Simulation summary

1. ZnNi2IrO6 [R3]: r2SCAN+U and HSE06 ε$_{s}$ 22
2. fluorite CdF$_{2}$ [Fm$\bar{3}$m]: r²SCAN Cd 4d orbital occupancy per atom 10, cadmium 4d band centre (filled states only, valence band top at zero) -4.58 eV, F 2p orbital occupancy per atom 5.8, fluorine 2p band centre (filled states only, valence band top at zero) -1.63 eV
3. HgBeSe$_{2}$ [Pna2$_{1}$], Be monovacancy ($\mathrm{V_{Be}}$), optimal growth conditions for forming the defect: r2SCAN with HSE06 band edges defect formation energy at the valence band maximum (q = -2) 2.68 eV
4. IrMoO$_{5}$ [I4/mmm]: r2SCAN+rVV10 average volume per atom 14 Å^3/atom
5. Ni9In2Sn [P4/mmm]: r2SCAN+SOC spin magnetisation 0.16 T
6. cubic perovskite SrPdH$_{3}$: r²SCAN average volume per atom 11 Å^3/atom
7. BaO4PtRb2 [I-4m2]: r²SCAN crystal density 6.332 g/cm^3, mean nearest-neighbor separation 2.263 Å, lattice constant a 6.463 Å, unit-cell parameter c 7.124 Å, Rb-site bond distance averaged over the first neighbor shell 2.828 Å
8. C$_{3}$H$_{8}$N$_{2}$O$_{6}$Zn [P2$_{1}$2$_{1}$2$_{1}$]: r2SCAN+rVV10 electron effective mass 6.00 m_0
9. Y3ONS2 [C2/m]: r²SCAN (remark: without LO-TO splitting) top zone-centre optical mode 627 cm-1
10. TaNb$_{2}$VSe$_{8}$ [R3m]: r2SCAN+SOC magnetocrystalline anisotropy constant -4.91 MJ/m³, magnetocrystalline anisotropy energy -2.0 meV per magnetic atom, spin magnetisation 0.16 T
11. a-Si$_{0.66}$Zn$_{0.34}$O$_{1.66}$: r2SCAN+rVV10 (remark: a learned potential made the glass; this method failed its lab check; its conductivities tend to be low) AF thermal conductivity at 300 K 0.724 W m-1 K-1, heat diffusivity at 300 K 0.381 mm²/s
12. Cu2InGaS4 [I-4], (110) surface, ending in CuInS2 over S, from the bulk band edges: r²SCAN CBM depth below vacuum 4.4 eV
13. a-O$_{0.6667}$Hf$_{0.1667}$Si$_{0.1667}$, S replacing O ($\mathrm{S_{O}}$): HSE06 (remark: this method missed its lab check; a learned potential made the glass; only 3 of 6 sites gave a value) σ of the vertical level E − E$_{V}$ over sites, q = +2 → +1 0.06 eV
14. Ta$_{3}$Pd [Cmmm]: r²SCAN (remark: metallic, and in good metals electrons carry most of the heat) electronic thermal conductivity from the Wiedemann–Franz law at 300 K 30 W m-1 K-1, B/G ratio 3.52, speed of sound (longitudinal) 4.26 km/s, sound velocity v$_{T}$ (shear mode) 1.93 km/s, mean acoustic wave velocity 2.18 km/s, Debye temperature 252 K, κ$_{L}$,min 0.68 W m-1 K-1
15. C$_{12}$H$_{18}$Cl$_{4}$N$_{2}$ [P$\bar{1}$]: r2SCAN+rVV10 shifted to the HSE06 gap refractive index for 589 nm light polarised at an angle of 44° to the b-axis 1.63, principal refractive index at 589 nm (axis inclined 33° to c) 1.72, n(589 nm) at 46° from the a axis 1.76
16. ordered Ta$_{0.25}$Nb$_{0.75}$C [Pm$\bar{3}$m]: r²SCAN average volume per atom 11 Å^3/atom
17. SrCdGeSe4 [Ama2]: r²SCAN hole conductivity effective mass (directional harmonic mean) 0.706 m_0
18. Th$_{3}$B$_{2}$C$_{3}$ [P2/m]: r²SCAN interband ε$_{2}$ at 0.5 eV 36, interband ε$_{2}$ at 0.75 eV 24, interband ε$_{2}$ at 1 eV 19, interband ε$_{2}$ at 1.25 eV 14, interband ε$_{2}$ at 1.5 eV 12, interband ε$_{2}$ at 2 eV 12
19. hcp Ti, -0.5% [11$\bar{2}$0] uniaxial strain: PBEsol average volume per atom 17 Å^3/atom; vs measured: unstrained Ti (P63/mmc): volume 17.66 Å³/atom (diffraction)
20. Ti$_{5}$Sn$_{3}$ [P6$_{3}$/mcm], Bi replacing Ti ($\mathrm{Bi_{Ti}}$) (8-fold site), substituted fraction x = 1/20: HSE12s electronic density of states near the Fermi level (within about 0.4 eV) 0.577 states/eV per atom
21. Fm-3m NdN(100) on R-3m B6O(01-12): r2SCAN+rVV10 work of separation per unit area 2.29 J m-2, d$_{min}$ (film–substrate) 1.55 Å, interface dipole -2.15 eV
22. C12H11Br2NO4 [P-1]: r2SCAN+rVV10 electron DOS effective mass 6.6 m_0, effective density of states in the conduction band at 300 K 4.3e+20 cm⁻³, energy separation to the next conduction band 0.05 eV, effective mass of a hole (m*$_{h}$) 6.2 m_0, m*$_{DOS}$,h 5.4 m_0, effective density of states at the valence band edge at 300 K 3.2e+20 cm⁻³
23. ZrGeTe3Se [Cmc21], holes: r2SCAN+SOC (remark: The undoped crystal's own electrons and holes change the coefficient by 10 μV/K or more up to 10¹⁸ per cm³ at 600 K and up to 10¹⁹ at 900 K, and the second set's often at heavier doping and lower temperature too. Those values hang on the gap, and on giving electrons and holes the same relaxation time. r2SCAN usually makes a gap too narrow. HSE06 gives these bands a gap of 0.84 eV) maximum PF/τ at 300 K 3.1 ×10¹⁰ W/(m K² s), maximum PF/τ at 600 K 10 ×10¹⁰ W/(m K² s), maximum PF/τ at 900 K 18 ×10¹⁰ W/(m K² s)
24. AlSb [F-43m]: HSE06 highest Γ-point phonon frequency including LO-TO splitting 339 cm-1, zone-centre longitudinal optic mode frequency 339 cm-1; vs measured: zone-centre LO phonon 42.1 meV (single crystal, 300 K, p-type, infrared reflectivity)
25. BaSbAsO$_{6}$ [P312], T/K = 600: r²SCAN v$_{median}$ of heat carriers along the axis of largest κ 2.3 km/s, median lifetime of heat-carrying phonons along the direction of highest thermal conductivity 4.5 ps
26. Sr$_{3}$InO [C2/c]: r2SCAN+rVV10 mean atoms-in-molecules (AIM) charge on Sr 1.29 e, mean atoms-in-molecules (AIM) charge on In -2.30 e, mean atoms-in-molecules (AIM) charge on O -1.55 e
27. Ca$_{2}$YPtO$_{6}$ [P2$_{1}$/c]: HSE06 calculated band gap 0.7 eV
28. VCrRhIr [Pmmm]: r²SCAN minimum Cr–Rh interatomic distance 2.64 Å, minimum V–Ir interatomic distance 2.64 Å
29. Ge$_{3}$As$_{2}$P [C2/m]: rev-vdW-DF2 average volume per atom 23 Å^3/atom
30. Ag$_{3}$Ga [Imm2]: r²SCAN dip position in the reflection spectrum 570 nm, minimum reflectance of the dip 74 %
31. Sr$_{2}$LaIrO$_{6}$ [R$\bar{3}$]: r²SCAN average volume per atom 15 Å^3/atom
32. VF$_{2}$Cl$_{2}$ [P2/c], at 4.5 GPa: r2SCAN+rVV10 maximum site-projected spin moment 0.906 μ_B